Simulation summary

cubic BN [F-43m, No. 216], -2% biaxial strain in the (111) plane by PBEsol => calculated smallest direct gap 8.391 eV; vs expt.: BN (hexagonal (layered), P63/mmc): smallest direct gap 6.42 eV (film, 300 K, photocurrent excitation spectroscopy)
monoclinic Pb2FeTaO6 [C2, No. 5] by r2SCAN+U => magnetic moment per atom 0.0 μ_B/atom
beta2-Na2ThF6 by r²SCAN => cell volume per atom 13 Å3/atom
Cu2O:Na ([Na] = 10^16.1 cm⁻³, growth temperature 1100 °C, anion share 1) by r2SCAN => acceptor binding energy 0.145 eV, log10 of the compensating charge concentration in cm⁻³ 17.31
monoclinic NaCrO(SO4) [C2/c, No. 15] by r2SCAN+U => maximum atomic magnetic moment μ_max 2.20 μB, μ0M 0.00 T, magnetic energy difference ΔE = E_other − EFM (lowest-energy other order) -65.2 meV per magnetic atom
monoclinic BeSiO3 [Cc, No. 9] by DD-r2SCANH => calculated band gap 10.0 eV
tetragonal SnMgSe2 [P4mm, No. 99] by HSE06@PBE => calculated band gap 0.9 eV
tetragonal FePO4 [I-4, No. 82] by r2SCAN+U => density 2.51 g/cm³; vs expt.: FePO4 (α, P3121): density 3.05 g/cm³
ThNi3Pt2 [Amm2] by r²SCAN => magnetic moment per atom 0.2 μ_B/atom
cubic TiWCuNi [F-43m, No. 216] by PBEsol => lowest zone-center optical phonon frequency (negative if imaginary) 58.40 cm^-1
hexagonal NbNiSn [P6_3/mmc, No. 194] by r²SCAN => cell volume per atom 16 Å3/atom
monoclinic NaSr2ReO6 [P2_1/c, No. 14] by r²SCAN => ΔEf -2.5 eV atom⁻¹
tetragonal Th3Ge2 [P4/mbm, No. 127] by r²SCAN => ΔEf -0.7 eV atom⁻¹
tetragonal MgZnS2 [P-4m2, No. 115] by LDA => calculated band gap 2.6 eV
tetragonal Al3PSb2 [I-4m2, No. 119] by PET-OMAD-S (machine-learned potential) => bulk elastic modulus 60 GPa
orthorhombic Sn2P2S6 [Cmc2_1, No. 36] by HSE06 => calculated Eg (direct) 3.24 eV
Mn2CoCuSb2 [R3m] by r²SCAN => maximum atomic magnetic moment μ_max 3.92 μB, μ0M 0.90 T, modulus of the electron spin polarization P(EF) 71 %, magnetic energy difference ΔE = E_other − EFM (lowest-energy other order) 125 meV per magnetic atom
rhombohedral GeCr2SiTe6 [R3, No. 146], freestanding sheet, 3 layers by PBE+D3(BJ) => energy of cleavage 0.4 J m-2
hexagonal VB2 by PBEsol => cell volume per atom 8 Å3/atom; vs expt.: volume 7.82 Å³/atom (diffraction)
tetragonal RbPb2Cl5 [I4/mcm, No. 140] by r2SCAN+rVV10 => magnetic moment per atom 0.0 μ_B/atom
tetragonal EuRhSi3 [I4mm, No. 107] by r²SCAN => ΔEf -0.7 eV atom⁻¹
rock-salt MgS [Fm-3m] by PET-OMat-S (machine-learned potential) => κl,avg (300 K) 14.84 W/(m K), mean phonon thermal conductivity κph at 300 K, excluding phonon-isotope scattering 15.50 W/(m K)
orthorhombic CrFe3B2 [Fmm2, No. 42] by PBEsol => density 7.79 g/cm³, density of states at the Fermi energy 1.05 per eV per atom
Ta2V3Os [R-3m] by PBEsol with the coupling to phonons => γ 13.02 mJ/(mol K²)
zinc-blende ZnS [F-43m], +0.75% uniaxial strain along [111] by GW (G₀W₀@PBE) => calculated band gap 3.3 eV; vs expt.: unstrained ZnS (zincblende, F-43m): band gap 3.7 eV (300 K)
TaZr2C2N [P3m1] by r²SCAN => lowest zone-center optical phonon frequency (negative if imaginary) 97.41 cm^-1
tetragonal Sc2GaN3 [I4/mmm, No. 139], -4.5% uniaxial strain along [001], other dimensions held by PBEsol (remark: doubtful: the gap is so narrow that the bands may be inverted) => hole effective mass (harmonic mean over directions) 0.364 m₀
hexagonal CaOsB [P6_3/mmc, No. 194] by r²SCAN => density 8.00 g/cm³, decomposition energy ΔEd (compound minus competing phases) 116 meV atom⁻¹, cohesive energy 5.64 eV atom⁻¹, density of states at the Fermi energy 0.32 per eV per atom
wurtzite AlN [P6_3mc, No. 186], +1% biaxial strain in the (0001) plane by MEAM (force field) => cell volume per atom 11 Å3/atom; vs expt.: unstrained AlN (P63mc): volume 10.43 Å³/atom (diffraction)
Sr2GaHf2N5 [P3m1] by r2SCAN+rVV10 => density 8.17 g/cm³, cohesive energy 5.86 eV atom⁻¹
BaCd2As2 [C2/m] by PBEsol => Hill shear modulus 27.94 GPa, Hill Young's modulus EH 70.99 GPa, Voigt-Reuss-Hill Poisson ratio ν_VRH 0.271, polycrystalline P-wave velocity 3.743 km s⁻¹, polycrystalline shear wave velocity 2.099 km s⁻¹, Debye temperature derived from elastic moduli 232.3 K
calcite-type ScBO3 [R-3c, No. 167] by r²SCAN => magnetic moment per atom 0.0 μ_B/atom